Calculated properties

IrMgY4 (F-43m, no. 216) / DFT (r2SCAN) (remark: metallic, and in good metals electrons carry most of the heat) / bulk-to-shear modulus ratio 2.52 / longitudinal wave velocity 3.91 km/s / transverse speed of sound 1.99 km/s / Debye sound velocity v_D 2.23 km/s / Debye temp. 221 K / theoretical minimum κ_L 0.48 W/m·K
AgOPTh (P4/nmm, no. 129) / DFT (r2SCAN) / bulk-to-shear modulus ratio 1.92 / longitudinal wave velocity 4.83 km/s / transverse speed of sound 2.68 km/s / Debye sound velocity v_D 2.98 km/s / Debye temp. 342 K / theoretical minimum κ_L 0.84 W/m·K
FeHO7P2 (P21/c, no. 14) / r²SCAN+U / bulk-to-shear modulus ratio 0.91 / longitudinal wave velocity 5.25 km/s / transverse speed of sound 3.50 km/s / Debye sound velocity v_D 3.83 km/s / Debye temp. 508 K / theoretical minimum κ_L 1.4 W/m·K
CuGaMnZn (Pmmm, no. 47) / DFT (r2SCAN) (remark: metallic, and in good metals electrons carry most of the heat) / bulk-to-shear modulus ratio 1.74 / longitudinal wave velocity 4.97 km/s / transverse speed of sound 2.83 km/s / Debye sound velocity v_D 3.15 km/s / Debye temp. 395 K / theoretical minimum κ_L 1.0 W/m·K
Gd7Ti8O26 (P1) / r²SCAN+U / bulk-to-shear modulus ratio 1.88 / longitudinal wave velocity 6.06 km/s / transverse speed of sound 3.38 km/s / Debye sound velocity v_D 3.77 km/s / Debye temp. 476 K / theoretical minimum κ_L 1.3 W/m·K
Cu6GaZn3 (P21/m, no. 11) / DFT (r2SCAN) (remark: metallic, and in good metals electrons carry most of the heat) / bulk-to-shear modulus ratio 3.12 / longitudinal wave velocity 4.77 km/s / transverse speed of sound 2.26 km/s / Debye sound velocity v_D 2.54 km/s / Debye temp. 328 K / theoretical minimum κ_L 0.97 W/m·K
tetragonal SrTiO3 (I4/mcm) / DFT (r2SCAN) / bulk-to-shear modulus ratio 1.65 / longitudinal wave velocity 8.12 km/s / transverse speed of sound 4.70 km/s / Debye sound velocity v_D 5.22 km/s / Debye temp. 680 K / theoretical minimum κ_L 1.9 W/m·K; vs lab value: Debye temperature 515 K (single crystal, calorimetric, relaxation calorimetry); SrTiO3 (perovskite, Pm-3m): longitudinal speed of sound 8.029 km/s (298 K, Hill average of single-crystal elastic constants, ultrasonic pulse); SrTiO3 (perovskite, cubic, Pm-3m): transverse speed of sound 4.778 km/s (298 K, Hill average of single-crystal constants, ultrasonic pulse)
As3La6P2Te (C2/m, no. 12) / r²SCAN+rVV10 (remark: metallic, and in good metals electrons carry most of the heat) / bulk-to-shear modulus ratio 1.67 / longitudinal wave velocity 4.72 km/s / transverse speed of sound 2.72 km/s / Debye sound velocity v_D 3.02 km/s / Debye temp. 291 K / theoretical minimum κ_L 0.59 W/m·K
Mn3Ga4 (C2/m) / DFT (r2SCAN) / bulk-to-shear modulus ratio 1.43 / longitudinal wave velocity 4.71 km/s / transverse speed of sound 2.83 km/s / Debye sound velocity v_D 3.13 km/s / Debye temp. 377 K / theoretical minimum κ_L 0.94 W/m·K
AgPd8Pt2 (C2/m, no. 12) / DFT (r2SCAN) (remark: metallic, and in good metals electrons carry most of the heat) / bulk-to-shear modulus ratio 3.39 / longitudinal wave velocity 4.41 km/s / transverse speed of sound 2.03 km/s / Debye sound velocity v_D 2.28 km/s / Debye temp. 275 K / theoretical minimum κ_L 0.77 W/m·K
As3Mo3Rb2 (P-6m2, no. 187) / r²SCAN+rVV10 (remark: metallic, and in good metals electrons carry most of the heat) / bulk-to-shear modulus ratio 1.67 / longitudinal wave velocity 3.72 km/s / transverse speed of sound 2.15 km/s / Debye sound velocity v_D 2.38 km/s / Debye temp. 240 K / theoretical minimum κ_L 0.51 W/m·K
PSTb (Pnma, no. 62) / DFT (r2SCAN) / bulk-to-shear modulus ratio 1.54 / longitudinal wave velocity 5.18 km/s / transverse speed of sound 3.06 km/s / Debye sound velocity v_D 3.39 km/s / Debye temp. 370 K / theoretical minimum κ_L 0.85 W/m·K
Al9La3Rh2 (Immm, no. 71) / DFT (r2SCAN) (remark: metallic, and in good metals electrons carry most of the heat) / bulk-to-shear modulus ratio 1.49 / longitudinal wave velocity 5.68 km/s / transverse speed of sound 3.38 km/s / Debye sound velocity v_D 3.74 km/s / Debye temp. 410 K / theoretical minimum κ_L 0.94 W/m·K
Ag3NaTe4Zr (P-43m, no. 215) / r²SCAN+rVV10 / bulk-to-shear modulus ratio 5.91 / longitudinal wave velocity 2.67 km/s / transverse speed of sound 0.99 km/s / Debye sound velocity v_D 1.13 km/s / Debye temp. 106 K / theoretical minimum κ_L 0.26 W/m·K
Ag3Ba4Pt (Pmm2, no. 25) / DFT (r2SCAN) (remark: metallic, and in good metals electrons carry most of the heat) / bulk-to-shear modulus ratio 2.14 / longitudinal wave velocity 2.62 km/s / transverse speed of sound 1.40 km/s / Debye sound velocity v_D 1.57 km/s / Debye temp. 144 K / theoretical minimum κ_L 0.29 W/m·K
BaO8PtV2 (C2/m, no. 12) / DFT (r2SCAN) / bulk-to-shear modulus ratio 1.91 / longitudinal wave velocity 4.31 km/s / transverse speed of sound 2.39 km/s / Debye sound velocity v_D 2.67 km/s / Debye temp. 321 K / theoretical minimum κ_L 0.83 W/m·K